{"compound": "IrRuSb2", "space_group": "P21/m", "method": "r²SCAN", "atomic volume [A^3/atom]": 18.7}
{"compound": "Li4NaSb4", "space_group": "Immm", "method": "r²SCAN+rVV10", "atomic volume [A^3/atom]": 21.5}
{"compound": "selenium disulphide", "space_group": "P-3m1", "method": "r²SCAN+D4", "atomic volume [A^3/atom]": 21.3}
{"compound": "cuprite dicopper oxide", "method": "rev-vdW-DF2", "atomic volume [A^3/atom]": 13.2, "experiment": "volume 12.96 Å³/atom (diffraction)"}
{"compound": "bcc niobium metal", "system": "pressurized to 2 GPa", "method": "PET-OMAD-S (machine-learned potential)", "atomic volume [A^3/atom]": 17.3, "experiment": "Nb (Im-3m) at ambient pressure: volume 17.98 Å³/atom (diffraction)"}
{"compound": "BaLi6Zn2", "space_group": "P4/mmm", "method": "GGA-PBEsol", "atomic volume [A^3/atom]": 22.0}
{"compound": "AuEr3GeS7", "space_group": "P63", "method": "GGA-PBEsol", "atomic volume [A^3/atom]": 19.6}
{"compound": "fcc calcium metal", "space_group": "Fm-3m", "method": "r²SCAN", "atomic volume [A^3/atom]": 43.1, "experiment": "volume 43.93 Å³/atom (298 K, diffraction)"}
{"compound": "F6HgMgSn2", "space_group": "C2/c", "method": "r²SCAN", "atomic volume [A^3/atom]": 19.7}
{"compound": "As4Ge4Ir6S9", "space_group": "Cmc21", "method": "r²SCAN", "atomic volume [A^3/atom]": 17.2}
{"compound": "GaO6SbSr2", "space_group": "I4/m", "method": "MACE-MPA-0 (machine-learned potential)", "atomic volume [A^3/atom]": 12.7}
{"compound": "CoMnPt2", "space_group": "P4/mmm", "method": "r²SCAN+rVV10", "atomic volume [A^3/atom]": 13.9}
{"compound": "AgZn", "space_group": "Fd-3m", "method": "r²SCAN+rVV10", "atomic volume [A^3/atom]": 15.5, "experiment": "AgZn (Pm-3m): volume 15.72 Å³/atom (diffraction)"}
{"compound": "Lu2Te", "space_group": "R-3m", "method": "r²SCAN+rVV10", "atomic volume [A^3/atom]": 28.9}
{"compound": "platinum monosulfide", "space_group": "P42/mmc", "system": "-3% isotropic strain within the (001) plane", "method": "r²SCAN+rVV10", "atomic volume [A^3/atom]": 17.9, "experiment": "unstrained PtS (P42/mmc): volume 18.36 Å³/atom (diffraction)"}
{"compound": "ordered MoS1.5Te0.5", "space_group": "P-6m2", "system": "-2% isotropic strain within the (0001) plane", "method": "MACE-MPA-0+D3(BJ) (machine-learned potential)", "atomic volume [A^3/atom]": 18.5}
{"compound": "As3Mg4NaO12", "space_group": "I-42d", "method": "r²SCAN", "atomic volume [A^3/atom]": 11.1, "experiment": "volume 11.18 Å³/atom (293 K, diffraction)"}
{"compound": "caesium hexachloroosmate(IV)", "space_group": "Fm-3m", "method": "r²SCAN+rVV10", "atomic volume [A^3/atom]": 28.8}
{"compound": "nickel diiodide", "space_group": "Pnma", "method": "r²SCAN+rVV10", "atomic volume [A^3/atom]": 28.7}
{"compound": "PtGe", "space_group": "P63/mmc", "method": "r²SCAN", "atomic volume [A^3/atom]": 17.1, "experiment": "PtGe (Pnma): volume 16.08 Å³/atom (diffraction)"}
{"compound": "gahnite (zinc aluminate)", "system": "+0.8% uniaxial deformation along [001]", "method": "rigid-ion Morse (force field)", "atomic volume [A^3/atom]": 9.3, "experiment": "unstrained ZnAl2O4 (Fd-3m): volume 9.46 Å³/atom (diffraction)"}
{"compound": "Cs2O6UZr", "space_group": "Fm-3m", "method": "LDA", "atomic volume [A^3/atom]": 15.2}
{"compound": "δ-Al3Ni2", "space_group": "P-3m1", "method": "EAM (force field)", "atomic volume [A^3/atom]": 13.4}
{"compound": "LuNi2B2C", "space_group": "I4/mmm", "method": "MACE-MPA-0 (machine-learned potential)", "atomic volume [A^3/atom]": 10.5}
{"compound": "Se2TlY", "space_group": "R-3m", "method": "PET-OMAD-S (machine-learned potential)", "atomic volume [A^3/atom]": 27.8}
{"compound": "Cs4S11Si2Ti2", "space_group": "P1", "system": "without spin polarization", "method": "r²SCAN+rVV10", "atomic volume [A^3/atom]": 30.7}
{"compound": "gadolinium(III) oxide", "space_group": "P-4m2", "method": "r²SCAN", "atomic volume [A^3/atom]": 16.3, "experiment": "Gd2O3 (Ia-3): volume 15.70 Å³/atom (diffraction)"}
{"compound": "KO6W2", "space_group": "Fm-3m", "method": "GGA-PBEsol", "atomic volume [A^3/atom]": 12.7}
{"compound": "double perovskite CoLa2O6Ti", "method": "r²SCAN+U", "atomic volume [A^3/atom]": 12.4}
{"compound": "CdO6Sn2Zn", "space_group": "R3", "method": "GGA-PBE", "atomic volume [A^3/atom]": 12.6}
{"compound": "Li2NiP2", "space_group": "P21/c", "method": "r²SCAN+rVV10", "atomic volume [A^3/atom]": 13.4}
{"compound": "CdCoO6Tc2", "space_group": "Pmc21", "method": "r²SCAN+U", "atomic volume [A^3/atom]": 10.9}